DFT results

Crystal, Symmetry, Method, Remark, net magnetic moment μ [Bohr magnetons per atom], experimental value
BiOF, #189, DFT (r2SCAN), -, 0.00, -
CeZn6Al3, Cmcm, DFT (r2SCAN), the magnetic order is undecided, 0.00, -
BiVSe4, #156, PBE+D3(BJ), -, 0.18, -
Co2Mn3O8, R3m, DFT (r2SCAN), -, 0.38, -
Y2BeZn2Si, #156, DFT (r2SCAN), -, 0.00, -
CoPdAs, #129, DFT (r2SCAN), -, 0.00, -
Rb3Al2(PO4)3, Cmc21, DFT (r2SCAN), -, 0.00, -
MnPtSb, F-43m, DFT (r2SCAN), -, 1.38, saturation moment per atom = 1.38 μB (C1b)
KAgMg2F6, P4/mmm, DFT (r2SCAN), -, 0.00, -
ordered W0.5Mo0.5C, #187, DFT (r2SCAN), -, 0.00, -
NbSn13, #6, DFT (r2SCAN), -, 0.00, -
KN3, #10, DFT (r2SCAN), -, 0.00, -
Pt2SnSb, #187, DFT (r2SCAN), -, 0.00, -
BeAl2GeO6, #31, DFT (r2SCAN), -, 0.00, -
K2PbO3, Cmc21, DFT (PBE), -, 0.00, -
Li2BaBi2S2, #166, r²SCAN+rVV10, -, 0.00, -
Rb3Mo2Br9, #160, r²SCAN+rVV10, -, 0.00, -
CaLu2C6, I4/mmm, DFT (r2SCAN), -, 0.00, -
CsICl2, R-3m, r²SCAN+rVV10, -, 0.00, -
BaMgIr2Si, #129, DFT (PBE), -, 0.00, -
fluorite-type PtSn2, Fm-3m, r²SCAN+rVV10, -, 0.00, -
Li2CuAuO4, Fmmm, DFT (r2SCAN), -, 0.00, -
CsH4IF4, #146, DFT (PBE), -, 0.00, -
RbBF4, F-43m, r²SCAN+rVV10, -, 0.00, -
B2O3, #42, DFT (r2SCAN), -, 0.00, -
RbBSe3, #14, r²SCAN+rVV10, -, 0.00, -
SnP2S, Pmn21, optB86b-vdW, -, 0.00, -
GdNi4In, #216, DFT (r2SCAN), -, 1.12, "saturation moment per atom = 1.15 μB (powder, 2 K, SQUID magnetometry)"
norsethite BaMg(CO3)2, #167, DFT (r2SCAN), -, 0.00, -
Hf3Zr2Ge3, #193, DFT (r2SCAN), -, 0.00, -
Ac3Pd2As2, R-3m, DFT (r2SCAN), -, 0.00, -
LuGeF7, P21/c, DFT (r2SCAN), -, 0.00, -